Simulation summary

formula & space group & system & method & remark & result & measured \\
\hline
NaBaHfNbO6 & F-43m & W substituting for Nb, 1 in 4 & mBJ & - & calculated widest gap near the Fermi level 3.307 eV; calculated gap between filled and empty levels 0.000 eV & - \\
trigonal TiSn$_{4}$S$_{7}$Se$_{3}$ & P3m1 & - & rev-vdW-DF2 & - & calculated widest gap near the Fermi level 0.233 eV; calculated gap between filled and empty levels 0.233 eV & - \\
trigonal CaMg$_{5}$P$_{4}$ & P-3m1 & neutral P vacancy (next to 3 Ca and 4 Mg), 40 atoms per supercell & hybrid DFT (HSE06) & doubtful & calculated widest gap near the Fermi level 1.082 eV; net spin moment of the cell 0.500 μB; largest spin moment on one atom 0.018 μB & - \\
trigonal MgCd$_{2}$SeTe$_{2}$ & P3m1 & neutral H interstitial, 36 atoms per supercell & hybrid DFT (HSE06) & - & calculated widest gap near the Fermi level 0.837 eV; calculated gap between filled and empty levels 0.000 eV & - \\
V4O3F5 & Imm2 & Zr substituting for V (next to 3 F and 3 O), 1 in 12 & r2SCAN+D3(BJ) & - & calculated widest gap near the Fermi level 0.491 eV; calculated gap between filled and empty levels 0.042 eV & - \\
trigonal TlMnAsI$_{6}$ & P312 & - & PBE0 & - & calculated widest gap near the Fermi level 3.117 eV; calculated gap between filled and empty levels 3.117 eV; largest spin moment on one atom 4.534 μB & - \\
orthorhombic LiCNS & Pnma & Se-for-S substitution, 1/16 substitution & HSE03+SOC & - & calculated widest gap near the Fermi level 4.453 eV; calculated gap between filled and empty levels 4.453 eV & - \\
alpha-Li$_{2}$O & - & Cd-for-Li substitution, doped with 2.5% cadmium & GW (G0W0@r2SCAN) & - & calculated widest gap near the Fermi level 3.799 eV; calculated gap between filled and empty levels 2.114 eV & undoped Li2O (Fm-3m): optical gap 6.6 eV (optical absorption) \\
rhombohedral Ba$_{2}$LaTaO$_{6}$ & R-3 & Pb-for-Ta substitution, 1/4 substitution & r2SCAN0 & - & calculated widest gap near the Fermi level 3.635 eV; calculated gap between filled and empty levels 0.000 eV; net spin moment of the cell 1 μB; largest spin moment on one atom 0.174 μB & - \\
tetragonal Na$_{2}$CdGeSe$_{4}$ & I-4 & neutral Na vacancy (site 1 of 2), 32 atoms per supercell & hybrid DFT (HSE06) & doubtful: the moment doesn't fit the electron count, so bands are partly filled on this k-mesh & calculated widest gap near the Fermi level 2.385 eV; calculated gap between filled and empty levels 0.000 eV; net spin moment of the cell 0.750 μB; largest spin moment on one atom 0.044 μB & - \\
monoclinic In$_{5}$GaP$_{5}$As & Cm & Al-for-In substitution (site 1 of 5), 1/15 substitution & DD-r2SCANH & - & calculated widest gap near the Fermi level 1.571 eV; calculated gap between filled and empty levels 1.571 eV & - \\
orthorhombic Sc$_{3}$InAl$_{2}$N$_{6}$ & Pmmm & - & DFT (r2SCAN) & - & calculated widest gap near the Fermi level 1.188 eV; calculated gap between filled and empty levels 1.188 eV & - \\
SnSSe & I212121 & As substituting for Se, 25% As & DFT (PBEsol) & doubtful & calculated widest gap near the Fermi level 0.650 eV & SnSSe (alloy, P-3m1): band gap 1.59 eV (nanostructure, diffuse reflectance) \\
Ba3MgTaNbO9 & P3m1 & neutral Ba vacancy (site 1 of 3), 30-atom cell & DFT (r2SCAN) & - & calculated widest gap near the Fermi level 3.236 eV; calculated gap between filled and empty levels 0.000 eV & - \\
alpha′-Ga$_{2}$S$_{3}$ & Cc & Be-for-Ga substitution (site 2 of 2), 1/12 substitution & hybrid DFT (HSE06) & - & calculated widest gap near the Fermi level 2.514 eV; calculated gap between filled and empty levels 0.000 eV; largest spin moment on one atom 0.190 μB & undoped Ga2S3 (Cc): band gap 3.4 eV \\
ilmenite-type CaSnO$_{3}$ & - & Ti-for-Ca substitution, 1/8 substitution & hybrid DFT (HSE06) & - & calculated widest gap near the Fermi level 4.301 eV; calculated gap between filled and empty levels 0.365 eV; net spin moment of the cell 2 μB; largest spin moment on one atom 1.480 μB & undoped CaSnO3 (R-3): band gap 4.4 eV (powder, optical absorption) \\